DFT results

r2SCAN+U predicts that PuTa2O7 [C2/m] has a mean Bader basin volume (Pu) of 15.4 Å³, a mean Bader basin volume (Ta) of 9.0 Å³ and a mean Bader basin volume (O) of 12.5 Å³.
r2SCAN predicts that ScPtCu2 [I4/mmm] (remark: metallic, and in good metals electrons carry most of the heat) has an electronic thermal conductivity by Wiedemann Franz at 300 K of 73 W/(m K), a bulk over shear modulus of 2.94, a longitudinal sound speed of 4.57 km/s, a transverse sound speed of 2.21 km/s, a mean sound speed of 2.48 km/s, a Debye temperature of 304 K and a minimum lattice thermal conductivity of 0.84 W/(m K).
r2SCAN predicts that MoNiRu2 [P4/mmm] has a states at the Fermi level of 0.56 per eV per atom.
rVV10 predicts that In2 S3 Sb2 Se3 [R3m, no. 160] (remark: without LO-TO splitting) has a highest zone-center phonon frequency of 255 cm⁻¹.
When ScFe2 (P63/mmc) is measured, the net moment is 0.773 μB/atom (at 4 K, from magnetisation isotherms, on a powder). r2SCAN gives C15 ScFe$_{2}$ a largest atomic moment of 2.46 μB, a magnetisation of 0.89 T, a size of the spin polarisation at Fermi level of 30 % and a lead of parallel spins over the best other order of 151 meV per magnetic atom.
r2SCAN gives Mg3 S4 Zn1 [P$\bar{4}$3m, no. 215] an electronic permittivity of 4.13, an ionic permittivity of 2.71, a refractive index of 2.03, a birefringence of 0.000, a reflectance below the gap of 0.116 and an electronic polarisability of 21.3 Å³ per formula unit.
EAM (force field) gives Au1 Fe4 Ti1 [F$\bar{4}$3m, no. 216] a volume of 13.3 Å³ per atom.
rev-vdW-DF2 gives S1 Se1 Zr1 [P2$_{1}$/m, no. 11] a formation energy of -1.55 eV per atom.